{"formula": "BaVMo2O8", "sg": "P-3m1, trigonal", "xc": "r2SCAN+U", "energy above the hull (EAH) [meV per atom]": 93, "D_calc [g/cm3]": 4.16}
{"formula": "GeAsP", "sg": "P2_1, monoclinic", "case": "electrons", "xc": "HSE06 + SOC", "peak τ-scaled power factor σS²/τ at 600 K under the constraint abs(S) ≥ 100 μV K⁻¹ [×10¹⁰ W/(m K² s)]": 25, "peak τ-scaled power factor σS²/τ at 900 K under the constraint abs(S) ≥ 100 μV K⁻¹ [×10¹⁰ W/(m K² s)]": 50}
{"formula": "SrMnPoO6", "sg": "P312", "xc": "r2SCAN", "mean Mn spin magnetic moment including the spin polarization it induces [μ_B]": 3}
{"formula": "1L-WS2 channel with an a-AlO0.33N0.78 dielectric", "xc": "r2SCAN with hybrid band edges", "remark": "a learned potential made the glass; this method failed its lab check", "conduction-band offset ΔE_c (barrier for electrons) [eV]": 1.183, "valence-band offset ΔE_v (barrier for holes) [eV]": 1.091}
{"formula": "Pd8Al2Sb", "sg": "C2/m", "xc": "r2SCAN", "Fermi-level DOS projected onto Pd 4d orbitals (per eV per Pd atom)": 0.27, "Fermi-level DOS projected onto Al 3p orbitals (per eV per Al atom)": 0.34, "Fermi-level DOS projected onto Sb 5s orbitals (per eV per Sb atom)": 0.079, "Fermi-level DOS projected onto Sb 5p orbitals (per eV per Sb atom)": 0.43}
{"formula": "MoAl5", "sg": "P321, trigonal", "xc": "PET-MAD-S 1.6 (machine-learned potential)", "formation energy [eV per atom]": -0.26}
{"formula": "Ba2InO3F", "sg": "P4/nmm, tetragonal", "case": "H_i defect, in the growth that favours it most", "xc": "r2SCAN with HSE06 band edges", "remark": "further charges may be stable", "energy of formation for net charge +1 with the electron chemical potential at the VBM [eV]": -0.76, "energy of formation for net charge -1 with the electron chemical potential at the VBM [eV]": 3.91}
{"formula": "α-diplatinum silicide", "case": "+5.4% shear strain between [110] and [001]", "xc": "HISS", "remark": "without LO-TO splitting", "highest optical phonon frequency at Γ [cm⁻¹]": 368}
{"formula": "ErNi4B", "sg": "P6/mmm, hexagonal", "xc": "r2SCAN", "EFG V_zz (B) [×10²¹ V/m²]": -0.61, "boron electric field gradient (EFG) asymmetry parameter": 0.00, "size of the B NMR quadrupolar coupling C_Q [MHz]": 0.594, "highest-frequency B NQR line [MHz]": 0.297}
{"formula": "MgHgSe2", "sg": "Cm", "case": "at 300 K", "xc": "r2SCAN+rVV10", "cubic anharmonicity of the forces at classical thermal amplitudes as a percentage of the harmonic term": 23, "four-phonon scattering as a percentage of all scattering of heat-carrying phonons": 31, "100 × κ_C/(κ_P + κ_C)": 9}
{"formula": "Sc5In2Te2", "sg": "Cmce, orthorhombic", "case": "(110) face, terminated by half a plane of Sc, with Sc and In beneath", "xc": "r2SCAN", "displacement of surface scandium atoms away from the middle of the slab [Å]": -0.19}
{"formula": "AgScCr2O8·2H2O", "sg": "P-1, triclinic", "xc": "r2SCAN", "maximum polar-mode LO frequency ω_LO [cm⁻¹]": 3527}
{"formula": "barium monofluorophosphate", "sg": "P2_1/c, monoclinic", "xc": "r2SCAN", "D_calc [g/cm3]": 4.34, "decomposition energy (negative if stable) [meV per atom]": -21, "cohesive energy per atom [eV per atom]": 5.59}
{"formula": "ST12 carbon", "xc": "SCAN+rVV10", "V/N [A^3/atom]": 5.6, "experiment": "C (Fd-3m): volume = 5.67 Å³/atom (313 K, diffraction)"}
{"formula": "sinoite (disilicon dinitride oxide)", "case": "Ta_i defect", "xc": "r2SCAN with HSE06 band edges", "remark": "further charges may be stable", "no. of unpaired electrons for defect charge +4": 1, "no. of unpaired electrons for defect charge +3": 2, "no. of unpaired electrons for defect charge +2": 1, "no. of unpaired electrons for defect charge -1": 0.00, "no. of unpaired electrons for defect charge -2": 1, "no. of unpaired electrons for defect charge -3": 0.00}
{"formula": "Sc8GeP3Se4", "sg": "R-3m", "xc": "r2SCAN", "avg. Bader charge (Sc) [e]": 1.66, "avg. Bader charge (Ge) [e]": -1.89, "avg. Bader charge (P) [e]": -1.90, "avg. Bader charge (Se) [e]": -1.42}